We ran HSE06 on Bi2O3 (space group P42/nmc) and found that its calculated bandgap energy is 2.39 eV. In the lab, Bi2O3 (cubic) shows a band gap of 2.9 eV (300 K, approximate).
We ran rev-vdW-DF2 on CaPb2NAs (space group P4/mmm, tetragonal) and found that its calculated bandgap energy is 0.00 eV.
When BiCdO2Cl (space group P21/m, monoclinic) is calculated with PBE0, the calculated bandgap energy is 4.83 eV.
When simple hexagonal tin is calculated with r2SCAN-L, the calculated bandgap energy is 0.00 eV. When Sn (α) is measured, the band gap is 0.0 eV (300 K, direct).
When Cu3Pd2Ni3 (space group R-3m, rhombohedral) is calculated with r2SCAN, the calculated bandgap energy is 0.00 eV.
When YGd3O6 (space group Ia-3, cubic) is calculated with HSE06, the calculated bandgap energy is 5.29 eV.
When CoN (cobalt mononitride) (space group F-43m, cubic) is calculated with optB88-vdW, the calculated bandgap energy is 0.00 eV.
We ran r2SCAN+rVV10 on C16H18N2O3S (space group P-1, triclinic) and found that its calculated bandgap energy is 2.64 eV.
We ran HSE06 on TiW3P6O24 (space group P1, triclinic) and found that its calculated bandgap energy is 1.26 eV.
We ran GFN1-xTB (tight binding) on 2H-tungsten diselenide (+1.5% uniaxial strain along [11-20]) and found that its calculated bandgap energy is 1.35 eV. As measured, unstrained WSe2 (P63/mmc) has a band gap of 1.22 eV (indirect).
When Ru4TiHf5 (space group P4/mmm, tetragonal) is calculated with r2SCAN, the calculated bandgap energy is 0.00 eV.
We ran HSE06 on NiNa6F8 (space group Fm-3m, cubic) and found that its calculated bandgap energy is 6.52 eV.
We ran HSE06 on GaAlN2 (space group P3m1) and found that its calculated bandgap energy is 4.24 eV.
We ran r2SCAN on MgYLa (space group Cmcm, orthorhombic) and found that its calculated bandgap energy is 0.00 eV.
When 1T-hafnium disulfide (+2% uniaxial strain along [0001], other dimensions held) is calculated with HSE06+D3, the calculated bandgap energy is 1.98 eV. As measured, unstrained HfS2 (P-3m1) has a band gap of 2.02 eV (300 K, transmittance and thermoreflectance).
When chalcopyrite ZnSnN2 (space group I-42d) (at 2.5 GPa) is calculated with evGW0@r2SCAN, the calculated bandgap energy is 1.03 eV.